Calculated properties

r2SCAN+rVV10 predicts that LaCO₃F (space group P6̄2m) has a volume of 12.3 Å³ per atom.

r2SCAN+rVV10 gives Pt3Hf2SnS12 (space group C2/m) a volume of 21.3 Å³ per atom.

r2SCAN+rVV10 predicts that Cd3Te2Se (space group Cc) has a volume of 32.4 Å³ per atom.

r2SCAN+rVV10 gives HfScCAs (space group P6₃mc) a volume of 16.0 Å³ per atom.

DFT (PBEsol) gives Ti₆C₅N (space group C2/m) a volume of 9.8 Å³ per atom.

r2SCAN+U+rVV10 predicts that MnBiKCl₆ (space group P3̄1c) has a volume of 29.4 Å³ per atom.

DFT (PBEsol) predicts that ordered Sn₀.₂₅Ge₀.₇₅Te₂ (space group P4̄) has a volume of 33.1 Å³ per atom.

r2SCAN meta-GGA gives Zn₃LiKO₄ (space group Cm) (+0.5% equibiaxial strain in (001)) a volume of 12.3 Å³ per atom.

r2SCAN meta-GGA predicts that L12 Pd₃Y (space group Pm3̄m) has a volume of 17.2 Å³ per atom. In experiments on it, the volume is 16.89 Å³/atom (diffraction).

r2SCAN meta-GGA predicts that GdN (space group Fm-3m) has a volume of 15.4 Å³ per atom. When it is measured, the volume is 15.62 Å³/atom (diffraction).

r2SCAN meta-GGA predicts that V₅MgO₁₂ (space group C2) (under uniaxial strain of +1% in the [100] direction) has a volume of 13.3 Å³ per atom.

r2SCAN+rVV10 gives Rb3LiSc2Cl9 (space group P-3m1) a volume of 25.5 Å³ per atom.

r2SCAN+U gives TiCu₃Ba₄O₉ (space group Pm3̄n) a volume of 14.5 Å³ per atom.

r2SCAN meta-GGA gives Ag2SiS3 (space group C2/c) a volume of 21.4 Å³ per atom.

r2SCAN meta-GGA predicts that NiNb₅ (space group Cmmm) has a volume of 16.9 Å³ per atom. Measurements on NiNb5 (Fd-3m) find a volume of 16.44 Å³/atom (diffraction).

r2SCAN meta-GGA predicts that Cm₄TiO₄Se₄ (space group C2/m) has a volume of 20.4 Å³ per atom.